Computed values

Formula; Space group; Case; Theory; Remark; Result; experiment
K4V2O5S2; C2/m; -; DFT (r2SCAN); -; "electron effective mass for density of states calculations 2.2 m_e; CB effective density of states at 300 K 8.4e+19 per cm³; gap to the next-higher conduction band 0.65 eV; m_h* 3.8 m_e; valence-band density-of-states effective mass 5.7 m_e; effective density of states for holes at T = 300 K 3.4e+20 per cm³"; -
beta-silicon nitride; P63/m, #176; carbon replacing silicon paired with germanium replacing silicon; hybrid DFT (HSE06); -; "donor level (1+/0) above E_v 0.55 eV; donor level (1+/0) below E_c 5.22 eV; acceptor level (0/1-) above E_v 4.13 eV; acceptor level (0/1-) below E_c 1.64 eV; double acceptor level (1-/2-) above E_v 4.18 eV; double acceptor level (1-/2-) below E_c 1.60 eV"; -
A15 Mo3Ge; Pm-3n; -; DFT (PBEsol); -; "Poisson's ratio (Voigt–Reuss–Hill average) 0.286; polycrystalline longitudinal elastic wave velocity v_l 6.529 km s⁻¹; isotropic aggregate V_S 3.575 km s⁻¹; Debye temperature from elastic constants 483.4 K"; Debye temperature 510 K (polycrystal, calorimetric, low-temperature specific heat)
BaYCuTe2S; Cmcm, #63; p-type conduction; r²SCAN + spin-orbit coupling; The undoped crystal's own electrons and holes change the coefficient by 10 μV/K or more up to 10¹⁹ per cm³ at 900 K, and the second set's often at heavier doping and lower temperature too. Those values hang on the gap, and on giving electrons and holes the same relaxation time. r2SCAN usually makes a gap too narrow. HSE06 gives these bands a gap of 1.06 eV; "Seebeck coefficient (1e+18 cm⁻³ doping, 300 K) 420 μV K⁻¹; Seebeck coefficient (1e+19 cm⁻³ doping, 300 K) 233 μV K⁻¹; Seebeck coefficient (1e+20 cm⁻³ doping, 300 K) 103 μV K⁻¹; Seebeck coefficient (1e+21 cm⁻³ doping, 300 K) 34 μV K⁻¹"; -
Y3Pd8Zn intermetallic; R3m, #160; -; DFT (r2SCAN); -; "unscreened Drude plasma energy 3.16 eV; minimum principal-axis bare plasma energy ħω_p,min 3.10 eV; first (lowest) plasmon energy 9.66 eV; solar absorptance of an opaque sample 41 %; luminous transmittance T_lum for a 10 nm thin film 20 %; width of the photon-energy range with hyperbolic dispersion 0.00 eV"; -
scandium tellurate (Sc2TeO6); P212121, #19; -; DD-RSH-CAM with spin-orbit coupling; -; computed smallest vertical gap relative to the band gap E_g, both from DD-RSH-CAM 0.02 eV; -
strontium platinum germanide (SrPt5Ge3); Cmcm, #63; -; DFT (r2SCAN); -; "ε_1 at 633 nm -0.19; dielectric loss factor ε″ at 633 nm wavelength 18"; -
C11H17Cl3O4; P21, #4; -; hybrid DFT (HSE06); -; computed E_g 5.73 eV; -
TlVF2; R-3m; -; r²SCAN+U+rVV10; -; "absorptive part of the interband relative permittivity at 0.5 eV 0.26; absorptive part of the interband relative permittivity at 0.75 eV 1.4; absorptive part of the interband relative permittivity at 1 eV 3.9; absorptive part of the interband relative permittivity at 1.25 eV 4.0; absorptive part of the interband relative permittivity at 1.5 eV 3.9; absorptive part of the interband relative permittivity at 2 eV 3.1"; -
Cs2AcU3O12; R-3m; -; hybrid DFT (HSE06); -; computed E_g (one spin channel) 4.08 eV; -
copper zinc chromium oxide (Cu3ZnCr4O12); Im-3, #204; -; r²SCAN+U; -; density of states at the Fermi level 0.49 per eV per atom; -
Al2In3NAs4; Cm, #8; -; MACE-MPA-0 (machine-learned potential); -; V/N 23.7 Å³/atom; -
yttrium telluride (Y5Te3); P63/mcm, #193; -; hybrid DFT (HSE06); -; computed E_g 0.00 eV; -
zirconium tin boride (Zr5Sn3B); P63/mcm, #193; -; PBEsol + spin-orbit coupling; -; "TCR at 300 K 0.37 % per K; specific electrical resistance at 77 K 10 μΩ-cm; electrical resistivity ρ at 300 K of a 8 nm wire oriented along the most favourable of the three axes 37 μΩ-cm; current-weighted carrier mean free path ℓ (300 K) 4.0 nm; Drude momentum relaxation time at 300 K 11 fs; electronic part of the thermal conductivity at 300 K derived from the electrical resistivity via the W–F law 12 W/m·K"; -
wurtzite MgSe; P63mc; interstitial H, in the growth that favours it most; r²SCAN+rVV10 with HSE06 band edges; -; E_form (E_F at midgap) 1.89 eV; -
Zr2Ta3Ir intermetallic; P63/mmc, #194; (0001)-oriented surface, terminated by half a plane of Ir, with Zr beneath; DFT (r2SCAN); -; surface energy 2.89 J/m²; -
I-42d ZnSnP2(100) on Pmc21 AlInN2(100) [wurtzite (11-20)]; -; -; r²SCAN+rVV10; -; "work of separation 1.33 J/m²; shortest distance across the interface 1.74 Å; interface dipole Δ 1.23 eV"; -
magnesium zirconium oxide (MgZr2O5); Cmcm, #63; -; hybrid DFT (HSE06); -; "maximum phonon frequency ω_max at Γ (HSE06, no NAC) 736 cm^-1; absolute Raman efficiency of the dominant line above 50 cm⁻¹ at the HSE06 level 88.4 10⁻⁹ per cm and steradian; total Raman dS/dΩ (HSE06, non-LO modes with ω > 50 cm⁻¹) 372.7 10⁻⁹ per cm and steradian; strongest-peak-to-total Raman area ratio A_peak/A_total (HSE06) 24 %; position of the strongest Raman peak (HSE06) 616 cm^-1"; -
calcite-type vanadium borate; R-3c, #167; -; r²SCAN+U; -; total magnetic moment per atom 0.40 μ_B/atom; saturation moment per atom 0.362 μB (single crystal, static magnetisation)
Mn2Fe2Pd3 intermetallic; Imm2, #44; [100]–[010] shear strain: +6.75%; PBEsol+DMFT; -; "largest persistent d-electron local moment in the paramagnet 2.836 μ_B; maximum equal-time d-shell moment 3.224 μ_B"; -
GdCuO3; R-3c; -; hybrid DFT (HSE06); -; computed smallest direct gap 2.36 eV; -
RbSb2; C2/m; at 300 K; r²SCAN+rVV10; -; "third-order anharmonic force in classically sampled thermal configurations as a percent of the harmonic force 21; percentage of the inverse lifetime of heat-carrying phonons due to four-phonon collisions 20; wave-like tunneling share of κ_L in percent 7"; -
Ti4Nb3; I4/mmm; -; DFT (r2SCAN); -; "first-neighbor distance r(Nb–Nb) 2.79 Å; distance between the nearest titanium and niobium atoms 2.81 Å"; -
AgNi2Ga intermetallic; P4/mmm, #123; -; mBEEF; -; V/N 12.7 Å³/atom; -